HSE06 + spin-orbit coupling gives electrons in CdSnSbAs (space group Cc) a Seebeck coefficient (1e+18 cm⁻³ doping, 300 K) of -77 μV/K and a Seebeck coefficient (1e+19 cm⁻³ doping, 300 K) of -33 μV/K.
r2SCAN meta-GGA predicts that Nb2Ru3Ni3Al4 (space group P1, triclinic) has a cell length a of 3.036 Å, a lattice constant b of 6.707 Å and a length of lattice vector c of 8.464 Å.
r2SCAN meta-GGA gives Ca11Cu4In9 (space group Cmmm, orthorhombic) an intraband plasma frequency of 3.55 eV, a √⟨v_F²⟩ of 5.33 ×10⁵ m/s, a resistivity–mean free path product (ρλ) of 24.2 ×10⁻¹⁶ Ω m², an ω_p,min of 1.92 eV, an ω_p,max of 5.39 eV and a ρ × λ (best axis) of 12.0 ×10⁻¹⁶ Ω m².
r²SCAN+U predicts that CaFe2O4 (space group Fd-3m) has a ΔE_hull of 84 meV atom⁻¹ and a ρ of 4.20 g/cm³. In the lab, CaFe2O4 (Pnma) shows a density of 4.68 g/cm³.
r2SCAN meta-GGA gives a La5Si3N9(111) slab (space group Cmce, orthorhombic) (top layer N, then N (out of SiN), Si, half a plane of N, Si (out of SiN), LaN, N, N and La, from the bulk band edges) a conduction band minimum below the vacuum level of 1.72 eV.
vdW-DF-C09 gives tin selenide (space group P21/m, monoclinic) (-3% uniaxial strain along [100]) a theoretical energy band gap of 0.32 eV. As measured, unstrained SnSe (orthorhombic Pnma layered) has a band gap of 0.83 eV (295 K, near-infrared absorption spectroscopy).
HSE06 hybrid DFT predicts that RbTlNiCl6 (space group P312) has a magnitude of the largest Ni magnetic moment within atomic spheres of 1.70 μB.
r²SCAN+U gives La2FePdO6 (space group C2/m) a compression modulus of 161 GPa.
r²SCAN+rVV10 predicts that ZnInAlTe2Se2 (space group P1) has a root-mean-square displacement of Zn along one axis at 0 K of 0.050 Å, a root-mean-square displacement of In along one axis at 0 K of 0.042 Å, a root-mean-square displacement of Al along one axis at 0 K of 0.054 Å, a root-mean-square displacement of Te along one axis at 0 K of 0.040 Å and a root-mean-square displacement of Se along one axis at 0 K of 0.045 Å.
r²SCAN+rVV10 predicts that C15H18Cl2O (space group C2, monoclinic) has a ΔE_hull of 156 meV atom⁻¹, a cohesive energy of the solid of 4.67 eV/atom and a ρ of 1.38 g/cm³.
r²SCAN+rVV10 with HSE06 band edges predicts that As on the S site (AsS) in triclinic niobium trisulfide (site 2i at 0.04 0.13 0.84, in the growth that favours it most) has a midgap formation energy of 0.79 eV.
r²SCAN+rVV10 predicts that C14H8AsF8N3S (space group C2/c) has an average partial charge on carbon by Bader partitioning of 0.24 e, an average partial charge on hydrogen by Bader partitioning of 0.12 e, an average partial charge on arsenic by Bader partitioning of 3.26 e, an average partial charge on nitrogen by Bader partitioning of -1.33 e, an average partial charge on sulfur by Bader partitioning of 2.01 e and an average partial charge on fluorine by Bader partitioning of -0.70 e.
r2SCAN meta-GGA gives Ca2Pd6Sn (space group P-3m1, trigonal) a ρλ along the worst axis of 22.5 ×10⁻¹⁶ Ω m².
r²SCAN+U and HSE06 predicts that NiAs2O4 (space group P42/mbc) has a max. polar LO freq. of 800 cm⁻¹.
r2SCAN meta-GGA gives Ti3TaN2 (space group Cmcm, orthorhombic) an average partial charge on titanium by Bader partitioning of 1.23 e, an average partial charge on tantalum by Bader partitioning of 0.24 e and an average partial charge on nitrogen by Bader partitioning of -1.97 e.
HSEsol predicts that NiO (space group Fm-3m) (remark: in its own antiferromagnetic order) has a net magnetization of 0.00 μB/atom.